- tetragonal MgPt9Zn2 in P4/mmm, #123: DFT (r2SCAN) interband contribution to ε_2 at 0.5 eV 53, interband contribution to ε_2 at 0.75 eV 38, interband contribution to ε_2 at 1 eV 37, interband contribution to ε_2 at 1.25 eV 40, interband contribution to ε_2 at 1.5 eV 31, interband contribution to ε_2 at 2 eV 26
- hexagonal Zr2CrB6 in P6/mmm, #191: DFT (r2SCAN) g(E_F) 0.15 per eV per atom
- Li2TiAs2 in P-3m1: r2SCAN+rVV10 bulk modulus K 63 GPa
- monoclinic WO(PO4) in C2/c, #15: r2SCAN+U elastic constant C11 321 GPa, elastic constant C12 45.4 GPa, elastic constant C13 123 GPa, elastic constant C22 55.1 GPa, elastic constant C23 15.5 GPa, elastic constant C33 263 GPa
- rhombohedral Ba2CaC6O6N6 in R-3, #148, K-for-Ba substitution: DD-RSH-CAM (remark: further charges may be stable) acceptor ionization energy (0/−1) 1.58 eV, (0/−1) defect level below the bottom of the conduction band 6.23 eV
- Sr5Ag2O8 in I4/mmm, at 600 K: DFT (r2SCAN) κ_ph 2.5 W/(m K), phonon thermal conductivity of the isotopically pure crystal 2.5 W/(m K), phonon thermal conductivity for a grain size of 100 nm 2.1 W/(m K), thermal diffusivity of the lattice 0.93 mm²/s, C_V/V 2.65 MJ/(m³ K), specific-heat-weighted anharmonic phonon linewidth in percent of frequency 6.0
- monoclinic YZrF7 in P21, #4: DFT (r2SCAN) Fröhlich α (electrons) 9.72, Fröhlich polaron coupling constant for holes 23.8, mean LO phonon frequency ω_LO 54 meV
- monoclinic Hf2Ti4Ga3C3 in C2/c, #15: DFT (r2SCAN) atomic volume 14 Å³ per atom
- tetragonal CaBi3O4Br3 in I4mm, #107: r2SCAN+rVV10 atomic volume 20 Å³ per atom
- tetragonal GdPuO4 in I41/amd, #141: r2SCAN+U μ_0M 1.52 T
- normal spinel magnesium aluminum oxide: DFT (r2SCAN) pressure shift rate of the highest-frequency vibrational mode 4.3 cm-1/GPa, Grüneisen parameter γ_i of the highest-wavenumber mode 1.13, minimum of −∂ln ω_i/∂ln V over modes with ω_i ≥ 50 cm-1 0.24, bulk modulus (K) 201 GPa; vs experimental value: bulk modulus 199 GPa (single crystal, 295 K, Brillouin scattering)
- Ti2Ge3Si in Pmma, interstitial He: DFT (r2SCAN) E_bind (single He interstitial) -3.32 eV, ΔV_rel(He_i) 13.3 Å^3, Δμ_tot of the cell upon incorporation of a single He atom 0.00 Bohr magnetons
- Zr2ZnGe in P21/m: DFT (r2SCAN) ΔH_f -0.7 eV atom⁻¹
- rhombohedral Cs4La3USe8 in R-3m, #166: r2SCAN+rVV10 in-plane electron effective mass m*_ab 0.57 m_0, electron effective mass m_e* along the c direction 0.64 m_0
- HfGeVO6 in P42nm: r2SCAN+U electron band mass 12.00 m_0
- tetragonal CrRu2Co in P4/mmm, #123, neutral B interstitial defect, supercell size: 32 atoms: DFT (r2SCAN) (remark: doubtful) largest atomic shift in the host crystal 0.194 angstrom
- tetragonal Pd7SnGe2 in I4/mmm, #139: DFT (r2SCAN) unscreened intraband plasma energy 5.17 eV, minimum unscreened plasma energy over polarizations 5.00 eV, plasmonic figure of merit −ε′/ε″ at 633 nm 0.26, solar absorptance of an opaque sample 38 %, T_lum (film thickness 10 nm) 25 %, hyperbolic bandwidth 0.00 eV
- triclinic SrLa7Cu3ZnO16 in P1, #1: DFT (r2SCAN) maximum spin moment within an atomic sphere 0.38 Bohr magnetons
- Ba2CoInO5 in P21: r2SCAN+U EFG tensor eigenvalue V_zz for Co 13.1 ×10²¹ V/m², EFG asymmetry parameter η at the Co site 0.73, magnitude of C_Q(Co) 133 MHz, highest NQR transition frequency for Co 27.0 MHz, EFG tensor eigenvalue V_zz for In 7.58 ×10²¹ V/m², EFG asymmetry parameter η at the In site 0.24
- trigonal In2AlN2Sb in P-3m1, #164: SCAN (remark: doubtful: it includes the strain energy of another functional's geometry) ΔH_f -0.2 eV atom⁻¹
- CaAg3Ge2 in Immm: DFT (r2SCAN) ρλ along the worst axis 24.5 ×10⁻¹⁶ Ω m²
- 6R-lead(II) iodide in R-3m, #166, CB electrons: r2SCAN + spin-orbit coupling thermopower at 300 K for a doping level of 1e+18 cm⁻³ -458 μV/K, thermopower at 300 K for a doping level of 1e+19 cm⁻³ -266 μV/K, thermopower at 300 K for a doping level of 1e+20 cm⁻³ -108 μV/K, thermopower at 300 K for a doping level of 1e+21 cm⁻³ -17 μV/K
- C14H12CuN8S2 in C2/c: r2SCAN+rVV10 magnitude of C_Q(S) 34.8 MHz, highest NQR transition frequency for S 17.4 MHz
- (100) orthorhombic LuCuZnAs2 surface in Pnma, #62: DFT (r2SCAN) surface energy 0.7 J m-2
- hexagonal DyRe2 in P63/mmc, #194: DFT (r2SCAN) interband contribution to ε_2 at 0.5 eV 73, interband contribution to ε_2 at 0.75 eV 74, interband contribution to ε_2 at 1 eV 51, interband contribution to ε_2 at 1.25 eV 49, interband contribution to ε_2 at 1.5 eV 39, interband contribution to ε_2 at 2 eV 27
- monoclinic LaSc3Se6 in P21/m, #11: DFT (r2SCAN) energy separation ΔE to the next valence band 0.38 eV
- monoclinic Rb2TbTmTe4 in P2/m, #10: r2SCAN+rVV10 ΔH_f -1.6 eV atom⁻¹
- orthorhombic Nb12IrAl3 in Pmmm, #47: DFT (r2SCAN) interband contribution to ε_2 at 0.5 eV 134, interband contribution to ε_2 at 0.75 eV 69, interband contribution to ε_2 at 1 eV 54, interband contribution to ε_2 at 1.25 eV 46, interband contribution to ε_2 at 1.5 eV 39, interband contribution to ε_2 at 2 eV 32
- orthorhombic Ti2MoSi6 in C222, #21: DFT (r2SCAN) bulk modulus K 172 GPa
- monoclinic La2MgCrO6 in C2/m, #12: r2SCAN+U E_hull 0.0 meV atom⁻¹, mass per unit volume 6.34 g/cm^3
- Zn7Ga4Al in P-3m1: DFT (r2SCAN) Zn–Zn nearest-neighbor distance 2.64 angstrom, shortest Zn–Al distance 2.72 angstrom, shortest Zn–Ga distance 2.74 angstrom
- magnesiochromite (magnesium chromite): r2SCAN + spin-orbit coupling orbital moment of Cr for a-axis magnetisation -0.023 Bohr magnetons, orbital magnetic moment of chromium with spins along the b axis -0.024 Bohr magnetons